Computed values

At the r²SCAN+rVV10 shifted to the HSE06 gap level, Bi2Te3 (bismuth(III) telluride) (space group R3m) shows a refractive index at 589 nm (across c) of 6.49 and a refractive index at 589 nm (along c) of 6.78. In the lab, Bi2Te3 (R-3m) shows a refractive index of 9.2 (single crystal, at 11000 nm, 118 K, infrared). In the lab, Bi2Te3 (phase not stated) shows a refractive index of 9.2 (single crystal, in the basal plane, over 8-14 um wavelength). At the r²SCAN+rVV10 shifted to the HSE06 gap level, C14H11NO2 (space group P-1) shows a refractive index at 589 nm (at 53° from a) of 1.54, a refractive index at 589 nm (at 39° from a) of 2.04 and a refractive index at 589 nm (at 31° from b) of 2.25. At the r²SCAN+rVV10 shifted to the HSE06 gap level, ScAcK2Te4 (space group P2/m) shows a refractive index at 589 nm (perpendicular to the ab plane) of 2.61, a refractive index at 589 nm (along b) of 3.00 and a refractive index at 589 nm (along a) of 3.02. According to r²SCAN+rVV10 shifted to the HSE06 gap, C14H14Cl4O (space group P-1) has a refractive index at 589 nm (at 36° from b) of 1.70, a refractive index at 589 nm (at 36° from a) of 1.73 and a refractive index at 589 nm (at 3° from c) of 1.77. According to r²SCAN shifted to the HSE06 gap, Pb2V2O7 (lead pyrovanadate) (space group P2_1/c) has a refractive index at 589 nm (at 33° from c) of 2.26, a refractive index at 589 nm (along b) of 2.28 and a refractive index at 589 nm (at 49° from a) of 2.30. At the r²SCAN+rVV10 shifted to the HSE06 gap level, C10H10OS (space group P-1) shows a refractive index at 589 nm (at 38° from c) of 1.65, a refractive index at 589 nm (at 5° from a) of 1.87 and a refractive index at 589 nm (at 41° from b) of 1.96. According to r²SCAN+rVV10 shifted to the HSE06 gap, PdCrN4H12O4 (space group I4_1/amd) has a refractive index at 589 nm (across c) of 1.88 and a refractive index at 589 nm (along c) of 1.81. According to r²SCAN+U shifted to the HSE06 gap, Mg30AlVO32 (space group P4/mmm) has a refractive index at 589 nm (across c) of 1.66 and a refractive index at 589 nm (along c) of 1.62. According to r²SCAN shifted to the HSE06 gap, InSrIO6 (space group P-31c) has a refractive index at 589 nm (across c) of 1.83 and a refractive index at 589 nm (along c) of 1.78. At the r²SCAN+rVV10 shifted to the HSE06 gap level, CsSnI2Br perovskite (space group P4/mmm) shows a refractive index at 589 nm (across c) of 2.79 and a refractive index at 589 nm (along c) of 2.74. According to r²SCAN+U shifted to the HSE06 gap, VSr3Si2O8 (space group P-3m1) has a refractive index at 589 nm (across c) of 1.80 and a refractive index at 589 nm (along c) of 1.83. At the r²SCAN+rVV10 shifted to the HSE06 gap level, Ta3Br7 (space group Cmce) shows a refractive index at 589 nm (along a) of 4.86, a refractive index at 589 nm (along b) of 2.96 and a refractive index at 589 nm (along c) of 1.84.